Calculated properties

According to DFT-LDA, AlBNP [P3m1, no. 156] has a harmonic average of the effective mass of holes over crystal directions of 0.404 mₑ. At the HSE06 hybrid DFT level, LiCu3HfS4 [R3m] shows a calculated electronic band gap of 0.00 eV. According to r2SCAN+rVV10, Cs2LiCo(CN)6 [Fm-3m, no. 225] has a rigidity modulus of 10 GPa and a modulus of elasticity of 26 GPa. At the r2SCAN+rVV10 level, the (001) facet of Li3TaS4 [I-42m, no. 121] shows a surface ionisation potential from a semi-local functional of 6.93 eV and a surface electron affinity χ from a semilocal functional of 4.38 eV. At the GGA-PBE level, the (110) facet of BeTe [F-43m, no. 216] (7.9 Å film) shows a surface electron affinity (EA) of 3.51 eV. At the PET-OMAD-S (machine-learned potential) level, CuAl3 [R-3m] shows a K0 of 85 GPa. According to PET-OMAD-S+D3(BJ) (machine-learned potential), a sheet of BiSb3Te6 [Cm] (1 layer) has a cleavage energy Ecl of 0.77 J/m2. At the PET-OMAD-S (machine-learned potential) level, Heusler ScPd2Ga shows a modulus of rigidity (Hill average) of 27.17 GPa, a Young's modulus E in the Hill approximation of 76.36 GPa, a C11 of 150.3 GPa, a C12 of 126.2 GPa, a C44 of 46.40 GPa and a VRH Poisson's ratio of 0.405. At the GW (G0W0 from r2SCAN) level, NaYS4 [P4/nbm] (start: r²SCAN) shows a calculated electronic band gap of 2.51 eV. In experiments on PdO (P42/mmc), the volume is 12.23 Å³/atom (diffraction). According to GGA-PBEsol, tetragonal PdO [P42/mmc, no. 131] has a cell volume per atom of 12.4 Å³/atom. According to VASP (PBEsol with hybrid band edges), GaAs:Be (N_Be = 10^19.12 cm⁻³, T_growth = 1000 °C, anion share = 0.38) has a log10 of the hole concentration in cm⁻³ of 19.12, a log10 of the compensating charge density in cm⁻³ of 15.6, a log10 concentration at the solubility limit (at./cm³) of 20.19 and a thermodynamic supersaturation of -0.536 eV. Experimentally, SnSe (Pnma) has a density of 6.18 g/cm³ (orthorhombic). According to vdW-DF-cx, alpha-SnSe [Pnma, no. 62] has a volumetric mass density of 6.26 g/cm^3. At the PBE+D3(BJ) level, a sheet of Hf2ZrS6 [C2/m] (1 layer) shows a cleavage energy Ecl of 0.39 J/m2. At the r2SCAN meta-GGA level, rock-salt ZnS [Fm-3m] (remark: doubtful: it includes the strain energy of another functional's geometry) shows a relative energy vs. the sphalerite-type polymorph of 325.6 meV per atom. According to GGA-PBE, a Te_P center in MoP [P3m1, no. 156] (under -0.8% of biaxial strain in the (0001) plane, 1 in 18) has a substitution energy E_sub of 3.32 eV. Experimentally, BaFeO3 (R3m) has a volume of 13.08 Å³/atom (293 K, diffraction). According to r2SCAN meta-GGA, BaFeO3 [P63mc] has a cell volume per atom of 12.9 Å³/atom. According to GGA-PBEsol, antiperovskite Li3OCl (+1.5% biaxial strain in the (111) plane) has a softest optical mode frequency at q = 0 (negative if unstable) of 134.8 cm⁻¹ and an average high-frequency dielectric constant of 3.224. According to HSE06 hybrid DFT, YGaO3 [P63/mmc, no. 194] has a calculated electronic band gap of 4.39 eV. As measured, PtAl2 (Fm-3m) has a superconducting temperature of 0.55 K. According to anisotropic Eliashberg theory in PBEsol, fluorite-type PtAl2 has a superconducting transition temperature from anisotropic Eliashberg theory of 0.3 K. At the HSE06 hybrid DFT level, K8(O2)(PO4)2 [C2/m, no. 12] shows a calculated lowest direct bandgap of 4.01 eV. In the lab, NaIO4 (H0_4, tetragonal, I41/a) shows a density of 4.174 g/cm³. At the r2SCAN meta-GGA level, NaIO4 [P2/c, no. 13] shows a volumetric mass density of 4.52 g/cm^3, a formation energy with respect to competing phases of 109 meV per atom and a cohesion energy of 2.97 eV/atom. At the r2SCAN meta-GGA level, CoFe3O6 [R-3] shows a calculated lowest direct bandgap of 1.10 eV. At the PBE+D3(BJ) level, an atomically thin sheet of Sb2SeTe2 [R3m, no. 160] (1 layer) shows a cleavage energy Ecl of 0.48 J/m2. According to GGA-PBEsol, Lu2Ni3B6 [Cmmm] has a direction-averaged CLTE (PBEsol, full QHA, T = 300 K) of 7.9 10⁻⁶/K and a PBEsol thermal expansion mode cancellation ratio −α_neg/α_pos at 300 K of 0.0 %.